At the r2SCAN meta-GGA level, Bi2O3 (P42/nmc, No. 137) shows a nearest neighbours (Bi–O) of 2.10 Å.
According to PBE+D3, hcp Dy (P63/mmc, No. 194) has a volume of 30.3 Å³ per atom. Measurements on it find a volume of 31.52 Å³/atom (diffraction).